1. intermetallic Pd6PtIn (C2/m): DFT (r2SCAN) mean Bader basin volume (Pd) 15.4 Å³, mean Bader basin volume (Pt) 17.2 Å³, mean Bader basin volume (In) 14.2 Å³
2. MoS3SeW (P2/m), 2D sheet, 1L: r²SCAN+D3(BJ) (remark: doubtful) surface ionization energy 5.67 eV
3. Be4B (P4/nmm): optB88-vdW volume 7.8 Å³/atom [lab value: volume = 8.00 Å³/atom (diffraction)]
4. Y2CuAgO4 (yttrium copper silver oxide) (P-6m2): WC electron effective mass 0.77 m_e
5. AsMnO6Y (P312): DFT (r2SCAN) magnetic moment 0.00 μB/atom
6. MnPd6Cu5 (Cmmm): DFT (r2SCAN) largest spin moment within a sphere 4.10 μB
7. diamond-cubic carbon, Au interstitial migration, q = +1: DFT (r2SCAN) migration barrier (in all three dimensions) 5.06 eV
8. Pm-3m YbHg(110)/Pnnm RuSb2(110): r²SCAN+rVV10 shortest distance across 2.93 Å, interface dipole -0.929 eV
9. orthorhombic perovskite scandium aluminate, Co-on-Sc substitution (Co_Sc), on 1 of 8 sublattice sites: hybrid DFT (HSE06) substitution energy 6.77 eV
10. ZrO2 (Pca21), holes: PBEsol on HSE06 bands with spin–orbit coupling density of states mass of all valleys at 300 K 2.5 m_e, effective density of states at 300 K 9.8 ×10¹⁹ per cm³, modelled Seebeck coefficient at 1e18 per cm3 at 300 K 550 μV/K, modelled highest power factor at 300 K 3.7 μW/(cm K²), electronic permittivity 4.80, static permittivity 26.4
11. AlF9GeTi (F23): DFT (r2SCAN) volume 15.7 Å³/atom
12. Rb3RhF6 (rubidium rhodium fluoride) (C2/m): DFT (r2SCAN) mean Bader charge (Rb) 0.91 e, mean Bader charge (Rh) 1.65 e, mean Bader charge (F) -0.73 e
13. Nb5V (C2/m): DFT (r2SCAN) volume 17.5 Å³/atom
14. CoMnO8P2 (P21/m): r²SCAN+U nearest neighbours (P–O) 1.51 Å, nearest neighbours (Mn–O) 1.86 Å, nearest neighbours (Co–O) 1.95 Å
15. BiLa5Si2 (I4/mcm): DFT (r2SCAN) states at Fermi level with spin-orbit coupling 0.95 per eV per atom
16. ZnAlSbS (R3m): DFT (r2SCAN) volume 24.7 Å³/atom
17. Sr2PdAu3Ge4 (P-4m2): DFT (r2SCAN) electrons per atom (filled shells, Pd 4d) 9.3, band centre from the Fermi level (filled shells, Pd 4d) -3.17 eV, electrons per atom (filled shells, Au 5d) 9.6, band centre from the Fermi level (filled shells, Au 5d) -5.27 eV, electrons per atom (filled shells, Ge 4s) 1.6, band centre from the Fermi level (filled shells, Ge 4s) -8.55 eV
18. CaPtCl6 (calcium platinum chloride) (C2/c): r²SCAN+rVV10 electron density of states mass 4.1 m_e, effective density of conduction states at 300 K 2.1e+20 per cm³, distance to the next conduction band 0.06 eV, hole mass 5.6 m_e, hole density of states mass 5.8 m_e, effective density of valence states at 300 K 3.5e+20 per cm³
19. intermetallic Nb2AuSn (I4/mmm): DFT (r2SCAN) unscreened plasma energy of free electrons 4.61 eV, least unscreened plasma energy over polarisations 3.35 eV, lowest plasmon 16.12 eV, sunlight absorbed by an opaque piece 43 %, daylight through a 10 nm film 22 %, width of hyperbolic range 0.00 eV
20. Rh2Pd2Pt3 (C2/m): DFT (r2SCAN) electrons per atom (filled shells, Rh 4d) 8.1, band centre from the Fermi level (filled shells, Rh 4d) -2.72 eV, electrons per atom (filled shells, Pd 4d) 9.2, band centre from the Fermi level (filled shells, Pd 4d) -3.04 eV, electrons per atom (filled shells, Pt 5d) 8.9, band centre from the Fermi level (filled shells, Pt 5d) -3.40 eV
21. I4/mmm Li2CN2(100)/Pnma Sr2Sn(001): r²SCAN+rVV10 work of separation 0.712 J/m², shortest distance across 2.53 Å, interface dipole -0.404 eV
22. C5H6N2O5 (P-1): r²SCAN+rVV10 calculated smallest direct gap 2.877 eV
23. Ca2Au2O7 (Fd-3m): DFT (r2SCAN) density 7.11 g/cm³, cohesive energy 4.03 eV/atom
24. intermetallic HfFeAl (Cmcm): DFT (r2SCAN) largest atomic moment 2.40 μB, magnetisation 0.36 T, size of the spin polarisation at Fermi level 5 %, lead of parallel spins over the best other order 6 meV per magnetic atom
25. C10H8HgI2N2S2 (C2/c): r²SCAN+rVV10 electron effective mass 2.50 m_e
26. BaSrTiO4 (barium strontium titanium oxide) (I4mm), p-type conduction: r²SCAN with spin–orbit coupling highest power factor over relaxation time (300 K) 29 ×10¹⁰ W/(m K² s), highest power factor over relaxation time (600 K) 45 ×10¹⁰ W/(m K² s), highest power factor over relaxation time (900 K) 48 ×10¹⁰ W/(m K² s)
27. intermetallic Zr6FeCd5 (Immm): DFT-LDA (remark: doubtful: it includes the strain energy of another functional's geometry) formation energy -0.14 eV/atom
28. intermetallic Ta2PtAl3 (R-3m): DFT (r2SCAN) volume 15.4 Å³/atom
29. Al3C2O5Sc3 (P63/mmc): DFT (r2SCAN) calculated least direct gap 1.37 eV
30. Bi3SbSeTe5 (R3m), As-on-Se substitution (As_Se), on 1 of 4 sublattice sites: PBEsol+D3(BJ) (remark: doubtful: it includes the strain energy of another functional's geometry) substitution energy 0.87 eV
31. SrFeRuO6 (strontium iron ruthenium oxide) (P312), absolute temperature 300 K: r²SCAN+U median speed (heat carriers along the worst direction) 1.7 km/s, median lifetime (heat carriers along the worst direction) 11 ps
32. Ca2CuHfSe5 (Cmc21): DFT (r2SCAN) formation energy -1.51 eV/atom